DFT results

| Compound | Space group | System | Method | Remark | Result | measured |
|---|---|---|---|---|---|---|
| trigonal MgCdTe2 | P3m1 | - | PBEsol | - | frequency of the lowest Γ-point optical mode (negative values denote imaginary frequencies) 31.38 cm⁻¹; orientation-averaged linear thermal expansion coefficient α_L(300 K) 3.751 ppm/°C; in-plane (⊥ c) coefficient of linear thermal expansion at 300 K 4.363 ppm/°C; linear thermal expansion coefficient parallel to the c axis at 300 K 2.527 ppm/°C; Grüneisen γ(300 K) 0.371; isobaric heat capacity C_p at T = 300 K 95.80 J/(mol K) | - |
| rocksalt KBr | - | - | PET-OMAD-S (machine-learned potential) | - | orientation-averaged linear thermal expansion coefficient α_L(300 K) 42.18 ppm/°C; Grüneisen γ(300 K) 1.628; isobaric heat capacity C_p at T = 300 K 52.12 J/(mol K); entropy (298.15 K) 97.70 J/(mol K) | linear thermal expansion coefficient 42 10⁻⁶/K (cubic, single crystal, temperature range uncertain), Grüneisen parameter 1.45, heat capacity 52.4 J/(mol K) (300 K), standard entropy 95.9 J/(mol K) (298 K) |
| D023 TiAl3 | - | - | PET-MAD corrected by r2SCAN, by thermodynamic integration | - | temperature of fusion (T_fus) 1860 K; heat of fusion by a potential corrected by DFT 131.6 kJ/mol; ΔV/V on melting (DFT-corrected MLIP) 11.2 % | TiAl3 (D0_22, I4/mmm): melting point 1400 °C (incongruent, peritectic to liquid + TiAl) |
| trigonal Ca3Al2Ge4O14 | P321 | - | a learned potential, harmonic, at constant volume, on a structure that the potential relaxed and DFT didn't | - | lattice specific heat C_v at 298 K (harmonic phonons, ML potential) 402 J/(mol K) | - |
| tetragonal LiNiH2 | P4/mmm | - | PBEsol | doubtful | orientation-averaged linear thermal expansion coefficient α_L(300 K) 21.98 ppm/°C; Grüneisen γ(300 K) 2.081; isobaric heat capacity C_p at T = 300 K 58.72 J/(mol K); entropy (298.15 K) 47.72 J/(mol K) | - |
| cubic LaLuCo4 | F-43m | - | a learned potential, quasi-harmonic to first order, at constant pressure, on a structure that the potential relaxed and DFT didn't | - | heat capacity at constant pressure at 300 K by a learned potential 147.0 J/(mol K) | - |
| orthorhombic SnRuSe | Pmn21 | element: Sn | PBEsol, harmonic, at constant volume | - | harmonic C_v(298 K) from PBEsol 69.9 J/(mol K) | - |
| rhombohedral YZn2Ga6P8 | R-3m | - | PBEsol, quasi-harmonic to first order, at constant pressure, with the electrons' part, if any | - | molar heat capacity C_p at 300 K using the PBEsol functional 384 J/(mol K) | - |
| trigonal SrAl2Si2 | P-3m1 | - | PET-OMAD-S (machine-learned potential) | - | entropy (298.15 K) 135.40 J/(mol K) | - |
| monoclinic Y3Rh2B14 | P2/m | - | PBEsol, quasi-harmonic to first order, at constant pressure, with the electrons' part, if any | - | molar heat capacity C_p at 300 K using the PBEsol functional 306 J/(mol K) | - |
| BaHf(BO3)2 | R-3 | - | PBEsol, harmonic | - | edge ratio ν_high/ν_low of the lowest-frequency vibrational band gap calculated with PBEsol (1 if no gap opens) 1.07; PBEsol zero-point energy 90.0 meV/atom; harmonic lattice entropy at 298 K from PBEsol phonons 200 J/(mol K); harmonic C_v(298 K) from PBEsol 166 J/(mol K) | - |
| ZB InP | - | - | PET-OMAD-S (machine-learned potential) | - | orientation-averaged linear thermal expansion coefficient α_L(300 K) 3.966 ppm/°C; Grüneisen γ(300 K) 0.515; isobaric heat capacity C_p at T = 300 K 45.26 J/(mol K); entropy (298.15 K) 64.14 J/(mol K) | linear thermal expansion coefficient 4.6 10⁻⁶/K (300 K), Grüneisen parameter 0.6 (high-temperature value, thermal expansion), heat capacity 45.2 J/(mol K) (zincblende, 298 K), standard entropy 59.8 J/(mol K) (298 K) |
| cubic Pa3Co3Sb4 | I-43d | element: Sb | r2SCAN, harmonic, at constant volume | - | lattice specific heat at 298 K in the harmonic approximation (r2SCAN) 239 J/(mol K) | - |
| CsCl-type RhIn | - | - | PBEsol | - | orientation-averaged linear thermal expansion coefficient α_L(300 K) 11.24 ppm/°C; Grüneisen γ(300 K) 2.369; isobaric heat capacity C_p at T = 300 K 49.82 J/(mol K); entropy (298.15 K) 74.40 J/(mol K) | - |
| monoclinic BaBOF3 | Cc | - | a learned potential, harmonic, at constant volume, on a structure that the potential relaxed and DFT didn't | - | lattice specific heat C_v at 298 K (harmonic phonons, ML potential) 106.2 J/(mol K) | - |
| monoclinic Ba2LaI2Br5 | P21/m | - | a learned potential, harmonic, at constant volume, on a structure that the potential relaxed and DFT didn't | - | lattice specific heat C_v at 298 K (harmonic phonons, ML potential) 245 J/(mol K) | - |